{"formula": "orthorhombic gadolinium monosilicide (GdSi)", "sg": "Pnma, no. 62", "xc": "PBE+D3", "formation energy per atom [eV atom⁻¹]": -0.9}
{"formula": "InAlO3", "sg": "R3c", "xc": "PBEsol", "remark": "doubtful: two programs disagree under PBEsol", "ne − no": -0.066}
{"formula": "orthorhombic BrClO2V2", "sg": "Pmm2, no. 25", "xc": "r2SCAN+U+rVV10", "mean atomic volume [Å3/atom]": 17}
{"formula": "TiTa4Ir5", "sg": "P4/mmm", "xc": "r2SCAN", "average Bader volume per Ti atom [Å³]": 8.5, "average Bader volume per Ta atom [Å³]": 12.9, "average Bader volume per Ir atom [Å³]": 19.2}
{"formula": "MgZn4S5", "sg": "Pmn21", "case": "ion: Mn2+", "xc": "a hybrid's calculation of manganese's light (HSE06 ΔSCF on r2SCAN+U's structure, scaled to measurement)", "Mn²⁺ emission energy [eV]": 1.8}
{"formula": "monoclinic F5MgSb", "sg": "P2_1/c, no. 14", "xc": "r2SCAN", "conduction-band density-of-states effective mass [m_0]": 0.93, "conduction band effective density of states Nc at room temperature [per cm³]": 2.3e+19, "E_CB2 − E_CB1 [eV]": 0.51, "hole eff. mass [m_0]": 3.2, "valence-band density-of-states effective mass [m_0]": 6.6, "valence-band effective DOS at room temperature [per cm³]": 4.2e+20}
{"formula": "Y4Rh3Ag", "sg": "P4/mmm", "xc": "r2SCAN", "EFG Vzz (Ag) [×10²¹ V/m²]": 1.87, "asymmetry parameter of the electric field gradient at Ag": 0.00}
{"formula": "tetragonal AgAl7Y2", "sg": "P-4m2, no. 115", "xc": "PET-MAD-S 1.6 (machine-learned potential)", "mean atomic volume [Å3/atom]": 20}
{"formula": "tetragonal Co8Fe", "sg": "I4/mmm, no. 139", "xc": "r2SCAN", "net magnetic moment μ [μ_B/atom]": 1.9}
{"formula": "monoclinic P2Sr", "sg": "P2_1/c, no. 14", "xc": "r2SCAN", "elastic constant C44 [GPa]": 25.3, "elastic constant C55 [GPa]": 28.2, "elastic constant C66 [GPa]": 32.7, "elastic constant C15 [GPa]": 7.2, "elastic constant C25 [GPa]": 0.3, "elastic constant C35 [GPa]": -2.9}
{"formula": "K3NaNp2Te6", "sg": "C2/m", "xc": "HSE06", "theoretical direct band gap [eV]": 1.70}
{"formula": "tetragonal AlInP2", "sg": "P-4m2, no. 115", "case": "V_{Al}", "xc": "r2SCAN with HSE06 band edges", "zero-phonon line for electron capture in charge state -1 [eV]": 1.24, "relaxation energy for electron capture in charge state -1 [eV]": 0.20, "average phonon energy for electron capture in charge state -1 [meV]": 25, "Eem (radiative e⁻ capture, initial charge -1) [eV]": 1.05}
{"formula": "vacancy-ordered double perovskite rubidium hexabromopalladate", "sg": "Fm-3m, no. 225", "xc": "r2SCAN and r2SCAN+rVV10", "static k value": 8}
{"formula": "rhombohedral Al6B3H4Mg3NaO31Si6", "sg": "R3m, no. 160", "xc": "r2SCAN", "one-dimensional rms displacement of O atoms at 0 K [Å]": 0.053}
{"formula": "Ba2AgAl4Si3", "sg": "P-4m2", "xc": "r2SCAN", "5d-projected local density of states at the Fermi level per eV per barium atom": 0.37, "4d-projected local density of states at the Fermi level per eV per silver atom": 0.052, "3p-projected local density of states at the Fermi level per eV per aluminum atom": 0.27, "3p-projected local density of states at the Fermi level per eV per silicon atom": 0.14}
{"formula": "CHf2Tl MAX phase(10-11)", "xc": "r2SCAN", "surface energy per unit area [J/m²]": 2.0}
{"formula": "orthorhombic BaCa3O4", "sg": "Cmmm, no. 65", "case": "external pressure of 1.5 GPa", "xc": "HSE12s", "theoretical energy band gap [eV]": 4.6}
{"formula": "monoclinic Cs2O3Zn2", "sg": "C2/m, no. 12", "xc": "r2SCAN", "hole effective mass along the a axis [m_0]": 1.4, "mh* along b [m_0]": 1.9, "hole effective mass perpendicular to the ab plane [m_0]": 32}
{"formula": "monoclinic BiFO4S", "sg": "C2/m, no. 12", "xc": "r2SCAN shifted to the HSE06 gap+SOC", "direct absorption onset at α = 1 μm⁻¹ [eV]": 4.79, "theoretical onset energy in excess of the band gap Eg [eV]": 0.01, "direct absorption onset at α = 10 μm⁻¹ [eV]": 5.03, "optical absorption coefficient for vertical transitions at a wavelength of 589 nm [per μm]": 0.00, "ideal solar cell efficiency η (thickness L = 0.5 μm, direct absorption) [%]": 0.0}
{"formula": "calcite-type ScBO3", "sg": "R-3c", "case": "N on O's site, in the growth that favours it most", "xc": "r2SCAN with HSE06 band edges", "remark": "further charges may be stable", "ΔEf(q = +3) with the Fermi energy at the VBM [eV]": -1.91, "ΔEf(q = +2) with the Fermi energy at the VBM [eV]": -0.47, "ΔEf(q = +1) with the Fermi energy at the VBM [eV]": 1.18, "ΔEf(q = 0) with the Fermi energy at the VBM [eV]": 2.74, "ΔEf(q = -1) with the Fermi energy at the VBM [eV]": 5.59}
{"formula": "orthorhombic Cs2O9P2U", "sg": "Pmmn, no. 59", "case": "N_{O}, at (0.25, 0.75, 0.09) on the 2b Wyckoff position", "xc": "r2SCAN with HSE06 band edges", "number of unpaired electrons per defect of charge 0": 1, "number of unpaired electrons per defect of charge -1": 0.00}
{"formula": "monoclinic AlO12Ru2Sr6", "sg": "C2/m, no. 12", "xc": "r2SCAN", "remark": "may be too low, without LO-TO splitting", "phonon cutoff frequency [cm⁻¹]": 782}
{"formula": "PbMnBr2I2", "sg": "C2/m", "case": "on the lattice of PbCdBr2I2", "xc": "HSE06+D3(BJ)", "lowest q = 0 optical phonon frequency ν_opt (minus sign if imaginary) [cm⁻¹]": 39.66}
{"formula": "triclinic C4H7CdN3O6S", "sg": "P-1, no. 2", "xc": "r2SCAN+rVV10", "electron effective mass [m_0]": 16.00}